DFT results

[DFT (r2SCAN)] Co2Fe5 (I4/mmm): ΔE_hull = 0.0 meV/atom, cohesive energy = 4.83 eV atom⁻¹, DOS at E_F = 0.35 per eV per atom, band value of the electronic specific heat coefficient = 5.67 mJ/(mol K²), crystallographic density D_x = 8.20 g/cm3
[DFT (r2SCAN)] GaInMgZr (Pmmm): ΔE_hull = 42 meV/atom, cohesive energy = 3.56 eV atom⁻¹, DOS at E_F = 0.30 per eV per atom, band value of the electronic specific heat coefficient = 2.84 mJ/(mol K²), crystallographic density D_x = 6.33 g/cm3
[DFT (r2SCAN)] Ag3IrSc4 (R-3m): ΔE_hull = 6 meV/atom, cohesive energy = 4.48 eV atom⁻¹, DOS at E_F = 0.71 per eV per atom, band value of the electronic specific heat coefficient = 13.44 mJ/(mol K²), crystallographic density D_x = 7.61 g/cm3, formation energy with SOC = -0.500 eV atom⁻¹
[PBEsol+DMFT] TaMoCN (Imm2): coefficient of the T-linear term in the electronic heat capacity = 0.324 mJ/(mol K²)
[PBEsol+DMFT] Ag4NiSn (C2/m): coefficient of the T-linear term in the electronic heat capacity = 7.128 mJ/(mol K²)
[DFT (r2SCAN)] AgO6SbSr2 (P21/c): heat capacity C_v at 50 K = 38 J/(mol K), heat capacity C_v at 100 K = 94 J/(mol K), heat capacity C_v at 200 K = 165 J/(mol K), heat capacity C_v at 298 K = 200 J/(mol K), heat capacity C_v at 600 K = 234 J/(mol K), heat capacity C_v at 1000 K = 244 J/(mol K)
[DFT (r2SCAN)] BaAgRu2O8 (C2/m): ΔE_hull = 92 meV/atom, cohesive energy = 4.54 eV atom⁻¹, DOS at E_F = 0.45 per eV per atom, band value of the electronic specific heat coefficient = 12.6 mJ/(mol K²), crystallographic density D_x = 4.73 g/cm3
[DFT (r2SCAN)] ClErO3Se (Pnma): phonon contribution to the entropy (T = 50 K) = 18.6 J/(mol K), phonon contribution to the entropy (T = 100 K) = 54.0 J/(mol K), phonon contribution to the entropy (T = 200 K) = 114.0 J/(mol K), phonon contribution to the entropy (T = 298 K) = 159.0 J/(mol K), phonon contribution to the entropy (T = 600 K) = 250.8 J/(mol K), phonon contribution to the entropy (T = 1000 K) = 323.4 J/(mol K)
[r2SCAN+rVV10] CaLaN (P4/nmm): ΔE_hull = 57 meV/atom, cohesive energy = 4.75 eV atom⁻¹, DOS at E_F = 0.44 per eV per atom, band value of the electronic specific heat coefficient = 3.09 mJ/(mol K²), crystallographic density D_x = 4.34 g/cm3
[DFT (r2SCAN)] Nb2RhTa2 (I4/mmm): ΔE_hull = 35 meV/atom, cohesive energy = 7.09 eV atom⁻¹, DOS at E_F = 0.61 per eV per atom, band value of the electronic specific heat coefficient = 7.20 mJ/(mol K²), crystallographic density D_x = 12.64 g/cm3, formation energy with SOC = -0.255 eV atom⁻¹
[DFT (r2SCAN)] La2OYZn (P4/mmm): ΔE_hull = 106 meV/atom, cohesive energy = 4.59 eV atom⁻¹, DOS at E_F = 0.71 per eV per atom, band value of the electronic specific heat coefficient = 8.40 mJ/(mol K²), crystallographic density D_x = 6.21 g/cm3
[DFT (r2SCAN)] FeNi9In2 (P4/mmm): ΔE_hull = 50 meV/atom, cohesive energy = 4.35 eV atom⁻¹, DOS at E_F = 0.54 per eV per atom, band value of the electronic specific heat coefficient = 15.1 mJ/(mol K²), crystallographic density D_x = 9.34 g/cm3
[harmonic phonons (r2SCAN, with PBEsol+U's Born charges)] grattarolaite (Fe3O7P): ω_upper/ω_lower of the lowest phonon gap (r2SCAN, 1 if none) = 1.17, zero-point energy (r2SCAN) = 79.5 meV/atom, lattice vibrational entropy (r2SCAN, T = 298 K) = 194 J/(mol K), C_V(298 K) from r2SCAN harmonic phonons = 194 J/(mol K) [lab value: standard entropy 219.8 J/(mol K) (298.15 K, PPMS calorimetry)]
[r2SCAN+U] hexagonal Cs2F6FeNa: heat capacity C_v at 50 K = 71 J/(mol K), heat capacity C_v at 100 K = 136 J/(mol K), heat capacity C_v at 200 K = 199 J/(mol K), heat capacity C_v at 298 K = 223 J/(mol K), heat capacity C_v at 600 K = 242 J/(mol K), heat capacity C_v at 1000 K = 247 J/(mol K)
[DFT (r2SCAN)] Mo8Ti (C2/m): ΔE_hull = 0.0 meV/atom, cohesive energy = 5.61 eV atom⁻¹, DOS at E_F = 0.53 per eV per atom, band value of the electronic specific heat coefficient = 11.16 mJ/(mol K²), crystallographic density D_x = 9.63 g/cm3
[DFT (r2SCAN)] PtAu5 (Cmmm): ΔE_hull = 30 meV/atom, cohesive energy = 3.77 eV atom⁻¹, DOS at E_F = 0.30 per eV per atom, band value of the electronic specific heat coefficient = 4.32 mJ/(mol K²), crystallographic density D_x = 18.92 g/cm3, formation energy with SOC = 0.030 eV atom⁻¹
[DFT (r2SCAN)] BaZn (Pm-3m): ΔE_hull = 31 meV/atom, cohesive energy = 1.91 eV atom⁻¹, DOS at E_F = 0.72 per eV per atom, band value of the electronic specific heat coefficient = 3.40 mJ/(mol K²), crystallographic density D_x = 4.96 g/cm3
[DFT (r2SCAN)] AuCe2Ni3Sn4 (P-4m2): ΔE_hull = 30 meV/atom, cohesive energy = 4.39 eV atom⁻¹, DOS at E_F = 0.55 per eV per atom, band value of the electronic specific heat coefficient = 13.0 mJ/(mol K²), crystallographic density D_x = 9.00 g/cm3, formation energy with SOC = -0.557 eV atom⁻¹
[r2SCAN+rVV10] N2NiSe2 (C2/m): heat capacity C_v at 50 K = 45.0 J/(mol K), heat capacity C_v at 100 K = 79.5 J/(mol K), heat capacity C_v at 200 K = 103.5 J/(mol K), heat capacity C_v at 298 K = 110.0 J/(mol K), heat capacity C_v at 600 K = 115.5 J/(mol K), heat capacity C_v at 1000 K = 119.0 J/(mol K)
[DFT (r2SCAN)] As2GeSSc4 (P2/m): ΔE_hull = 20 meV/atom, cohesive energy = 5.14 eV atom⁻¹, DOS at E_F = 0.15 per eV per atom, band value of the electronic specific heat coefficient = 2.80 mJ/(mol K²), crystallographic density D_x = 4.51 g/cm3
[PBEsol+DMFT] BNi (P63/mmc): coefficient of the T-linear term in the electronic heat capacity = 2.428 mJ/(mol K²)
[DFT (r2SCAN)] chalcopyrite AlCuS2 (I-42d): phonon contribution to the entropy (T = 50 K) = 10.0 J/(mol K), phonon contribution to the entropy (T = 100 K) = 32.0 J/(mol K), phonon contribution to the entropy (T = 200 K) = 73.6 J/(mol K), phonon contribution to the entropy (T = 298 K) = 106.0 J/(mol K), phonon contribution to the entropy (T = 600 K) = 170.4 J/(mol K), phonon contribution to the entropy (T = 1000 K) = 220.0 J/(mol K)
[PBEsol+DMFT] NbPtAl2 (Cmmm): coefficient of the T-linear term in the electronic heat capacity = 4.712 mJ/(mol K²)
[DFT (r2SCAN)] Au5Cu4Pd2 (P-1): ΔE_hull = 32 meV/atom, cohesive energy = 3.79 eV atom⁻¹, DOS at E_F = 0.28 per eV per atom, band value of the electronic specific heat coefficient = 7.3 mJ/(mol K²), crystallographic density D_x = 14.64 g/cm3, formation energy with SOC = -0.084 eV atom⁻¹